Simulation summary

crystal & symmetry & system & method & result & measured \\
\hline
B11 ZrAg & P4/nmm & - & r2SCAN meta-GGA & plasma frequency ω$_p$ 4.5 eV; root mean square electron velocity on the Fermi surface 0.53 ×10⁶ m/s; ħω_ln 14 meV; ħω̄_2 17 meV; λ⟨ω²⟩ 80 meV²; λ-weighted median phonon energy 15 meV & - \\
Sr$_2$IrPd$_3$Sn$_4$ & P-4m2, #115 & - & r2SCAN meta-GGA & Re(ε) at 633 nm -9.6; imaginary permittivity ε″ at 633 nm 11 & - \\
La3AgSnSe7 & P63 & at 300 K & r2SCAN+rVV10 & 50% thermal conductivity accumulation frequency 31 cm-1; 90% thermal conductivity accumulation frequency 75 cm-1 & - \\
α-NbO(PO$_4$) & - & - & r2SCAN meta-GGA & volume 12.1 Å3/atom & volume = 11.97 Å³/atom (diffraction) \\
(221)-oriented ordered V$_3$Ge$_{0.5}$Si$_{0.5}$ surface & Pm-3, #200 & - & r2SCAN meta-GGA & surface energy 2.48 J/m² & - \\
VIrPtZn & P4mm, #99 & - & r2SCAN meta-GGA & maximum spin moment within an atomic sphere 0.99 μ_B & - \\
CaZn$_2$As$_2$ (0001)/CuBSe$_2$ (110) interface & - & - & r2SCAN+rVV10 with HSE06 band edges & valence band step from CuBSe$_2$ to CaZn$_2$As$_2$ 0.95 eV; conduction band step from CuBSe$_2$ to CaZn$_2$As$_2$ -0.18 eV & - \\
4H-CdBr$_2$ & - & free-standing 2D crystal, layer count 2 & evGW0@PBEsol & theoretical band gap E$_g$ 5.36 eV & bulk CdBr2 (R-3m): band gap = 4.47 eV \\